DFT results

Lu2ZnO4 (C2/m); r2SCAN meta-GGA; hydrostatic bulk modulus 132 GPa
Al2Au2Sn (P3m1); r2SCAN meta-GGA; density of states within about 0.2 eV of the Fermi level 0.359 states/eV per atom
Ba3Al2Se6 (C2/c); r²SCAN+rVV10; energy above hull 7 meV/atom; cohesive energy 4.60 eV/atom; density 4.72 g/cm³
BiF3 (Pnma), (100) surface plane, 6.5 Å thin film; r²SCAN+D4; surface ionization energy 7.97 eV
BiNbReO6 (Pna21), (210) surface; r2SCAN meta-GGA; surface energy 1.00 J/m²
Li2BeSiO4 (Pc), holes; r²SCAN + SOC; Seebeck coefficient at 300 K (doping 1e+18 per cm³) 678 μV/K; Seebeck coefficient at 300 K (doping 1e+19 per cm³) 480 μV/K; Seebeck coefficient at 300 K (doping 1e+20 per cm³) 288 μV/K; Seebeck coefficient at 300 K (doping 1e+21 per cm³) 138 μV/K
TlSc2I6 (C2/m); r²SCAN+rVV10; energy above hull 70 meV/atom; cohesive energy 3.37 eV/atom; density 4.85 g/cm³; formation energy with spin-orbit coupling -1.174 eV/atom
BaPt2Ga2 (Fddd); r2SCAN meta-GGA; interband ε2 (0.5 eV) 45; interband ε2 (0.75 eV) 42; interband ε2 (1 eV) 37; interband ε2 (1.25 eV) 23; interband ε2 (1.5 eV) 17; interband ε2 (2 eV) 12
Rb2ZnGeSe4 (I-42m); r²SCAN+rVV10; distance to the next valence band 0.00 eV
SrLaNiTaO6 (Cm), (110) surface plane; r²SCAN+U; surface energy 1.28 J/m²
IrFe2Co2Ni (P2), (1,1) superlattice; PBEsol+DMFT; largest lasting moment of a d shell in the paramagnet 1.754 μB; largest instantaneous moment of a d shell 2.364 μB
LaPt3Ge (P4mm); r2SCAN meta-GGA; interband ε2 (3 eV) 13; interband ε2 (5 eV) 7.6
LiMnSb (P4/nmm); r2SCAN meta-GGA; Curie Weiss temperature -1530 K
Mo2CoRh5 (Amm2); r²SCAN + SOC; orbital moments (spins along b, Co) 0.063 μB; orbital moments (spins along a, Co) 0.066 μB
Ba3Pd7Au2 (R-3m); r2SCAN meta-GGA; permittivity at 633 nm (ε1) 1.2; permittivity at 633 nm (ε2) 22
HgCl2 (Pnma); HSE06+D3; volume 29.3 Å³ per atom [lab value: volume 27.37 Å³/atom (diffraction)]